Computed values

V6Ru5Ir [P2/m] by DFT-r2SCAN -> V 3d PDOS at E_F (states/eV/V atom) 0.59, Ru 4d PDOS at E_F (states/eV/Ru atom) 0.20, Ir 5d PDOS at E_F (states/eV/Ir atom) 0.26
La₆GeAs₃Cl₂ [C2/m] by r²SCAN+rVV10 -> real part of the dielectric constant at a wavelength of 633 nm 4.3, Im(ε) at 633 nm 5.2
YAu₂Sn [Fm-3m] by DFT-r2SCAN -> volume 21.4 Å3/atom
HfTe2 [P63mc] by r²SCAN+rVV10 -> bulk-to-shear modulus ratio 1.58, longitudinal sound velocity 2.54 km s⁻¹, transverse speed of sound 1.49 km s⁻¹, average sound velocity 1.65 km s⁻¹, θ_Debye 156 K, κ_L,min 0.31 W/(m K)
Fr2ZrW3O12 [C2], N on O's site, site 4c at 0.13 0.69 0.69 by r²SCAN with HSE06 band edges -> (+3/+2) defect level above the top of the valence band 1.60 eV, (+3/+2) defect level below the bottom of the conduction band 2.79 eV
ZnSnAsP [Cc] by r²SCAN+rVV10 -> volume 23.6 Å3/atom
LiLuF4 [I41/a] by DFT-r2SCAN -> G-modulus 35.7 GPa, Young's modulus 95.0 GPa, Poisson ratio 0.33, mass per unit volume 6.24 g cm⁻³, bulk modulus under hydrostatic loading 92.2 GPa, A^U 1.1 [observed: density = 6.186 g/cm³ (scheelite, 300 K), bulk modulus = 85 GPa (tetragonal I4_1/a, Birch-Murnaghan fit to experimental P-V data)]
Mg₃Hf₂ZrN₆ [C2/m] by DFT-r2SCAN -> 1D u_rms(Mg) at 298 K 0.073 Å, 1D u_rms(Hf) at 298 K 0.054 Å, 1D u_rms(Zr) at 298 K 0.056 Å, 1D u_rms(N) at 298 K 0.061 Å
VGa [P4/mmm] by DFT-r2SCAN -> volume 14.4 Å3/atom
RaLa2ZnS5 [I4/mcm] by r²SCAN + SOC -> magnitude of the valence-band spin splitting 0.00 meV, k-linear spin-splitting coefficient of the valence band 0.00 eV Å, spin splitting Δ_CB 0.00 meV, spin-splitting coefficient α_CB 0.00 eV Å
Au₂NiIn [I-4m2] by LDA (VWN) -> DOS near E_F (about ±0.2 eV) 0.485 states/eV per atom, average Fermi velocity 6.616 10⁵ m/s
LiMg₃Sc₄Pt₄ [P-1] by PET-MAD-S 1.6 (machine-learned potential) -> bulk modulus 92 GPa
ZnCo3Fe8O16 [P-4m2] by r²SCAN+U, with HSE06's ε∞ -> low-frequency dielectric constant 15.5
TiCl₃ [C2/c] by r²SCAN+U+rVV10 -> AFM ordering temperature (T_N) 5.4 K, MFA critical temperature T_c 37 K, paramagnetic Curie temperature θ_p -24 K, magnon band width 13 meV, maximum spin-wave velocity 4.0 km s⁻¹, slowest magnon speed 1.2 km s⁻¹
Zr₆Ir₇Al₁₆ [Fm-3m] by DFT-r2SCAN -> logarithmic volume derivative of the magnetic moment -0.74, bulk modulus under hydrostatic loading 169 GPa
β-Si₃N₄ by r²SCAN+rVV10 -> maximum M_2 (longitudinal acoustic mode) 0.44 10⁻¹⁵ s³/kg, max. Brillouin FOM (n⁷p²/ρv) 2.84 10⁻⁹ m² s/kg, pressure dependence of the mean index of refraction d⟨n⟩/dP -1.17 10⁻³ per GPa, largest stress-optical coefficient 3.10 per TPa
VO2 [I4/m], at 600 K by r²SCAN+U -> median group velocity of heat-carrying phonons along the direction of highest thermal conductivity 3.7 km s⁻¹, median lifetime of the phonons responsible for heat conduction along the easiest heat-flow direction 3.0 ps
SnPO₃F [P2₁/c], tin-site praseodymium (Pr_{Sn}) by r²SCAN+rVV10 with HSE06 band edges -> number of unpaired spins in the +1 charge state (4f electrons not counted) 0.00, number of unpaired spins in the 0 charge state (4f electrons not counted) 1, number of unpaired spins in the -1 charge state (4f electrons not counted) 0.00
Zn₈TeSe₇ [F-43m], selenium on the zinc site (Se_{Zn}), 16e Wyckoff site, (x, y, z) = (0.13, 0.13, 0.13) by r²SCAN with HSE06 band edges -> number of unpaired electrons in the +2 charge state 0.00, number of unpaired electrons in the +1 charge state 1, number of unpaired electrons in the 0 charge state 0.00, number of unpaired electrons in the -1 charge state 1, number of unpaired electrons in the -2 charge state 0.00
La₂Pt₃InGa₄ [P-4m2] by DFT-r2SCAN -> CIELAB lightness 77, a* coordinate in CIELAB color space 0.00, b* 3, chroma in the CIE L*a*b* colour space 3
Cs₂KRhH₆ [Fm-3m] by DFT-r2SCAN -> H 1s electron count per atom (filled states) 1.3, occupied H 1s band centre relative to the VBM -1.85 eV
NiV₂S₄ [Fd-3m] by DFT-r2SCAN -> ħω_p 1.50 eV, Fermi velocity v_F (rms) 1.35 ×10⁵ m/s, ρ·λ 34.8 ×10⁻¹⁶ Ω m², degree of spin polarization of the current 83 %
V3Al [P21/m] by DFT-r2SCAN -> nearest-neighbour V–V distance 2.50 Å, V–Al nearest-neighbor distance 2.61 Å
TiOCl [Pmmn] by r²SCAN+U+rVV10 -> bulk-to-shear modulus ratio 1.50, longitudinal sound velocity 5.00 km s⁻¹, transverse speed of sound 2.97 km s⁻¹, average sound velocity 3.29 km s⁻¹, θ_Debye 380 K, κ_L,min 0.92 W/(m K) [observed: TiOCl (low-temperature dimerised phase, P21/m): Debye temperature = 210 K (single crystal, calorimetric, relaxation calorimetry)]
AgTiF₆ [C2/m] by r²SCAN+rVV10 -> effective mass of electrons 37.00 m_e
a-HfO₂ with a CaNi overlayer by DFT-r2SCAN (remark: a learned potential made the glass; this method failed a lab check: effective work function on HfO₂) -> effective gate work function φ_m,eff 3.30 eV
Ba₂MnTiS₆ [R-3m] by DFT-r2SCAN (remark: has imaginary modes; may be too low, without LO-TO splitting) -> maximum phonon frequency 382 cm⁻¹
CoNiGa₂ [P4/mmm] by DFT-r2SCAN -> unsigned quadrupole coupling constant (QCC) of Ni 1.57 MHz, highest Ni NQR frequency 0.787 MHz, EFG tensor eigenvalue V_zz for Ga 1.11 ×10²¹ V/m², quadrupole asymmetry parameter for gallium 0.35, unsigned quadrupole coupling constant (QCC) of Ga 4.58 MHz, highest Ga NQR frequency 2.34 MHz
Zr₂RuPt₃Si₄ [P-4m2], at a pressure of 15 GPa by DFT-PBEsol -> volume 14.8 Å3/atom
CH3NdO7S [P43] by r²SCAN+rVV10 -> mean net atomic charge of Nd from Bader analysis 2.39 e, mean net atomic charge of H from Bader analysis 0.46 e, mean net atomic charge of C from Bader analysis 1.69 e, mean net atomic charge of S from Bader analysis 4.12 e, mean net atomic charge of O from Bader analysis -1.37 e
Mn₃V₃Se₈ [R-3m] by DFT-r2SCAN -> enthalpy of formation -0.91 eV per atom
PuBr3-type NdBr₃ by r²SCAN+rVV10 and r²SCAN -> electron Fröhlich coupling constant 2.94, electron-polaron binding energy E_b 68 meV, effective mass of the electron polaron 2.0 m_e, Fröhlich coupling constant α for holes 3.00, stabilisation energy of the hole polaron 70 meV, averaged LO-phonon energy E_LO 22 meV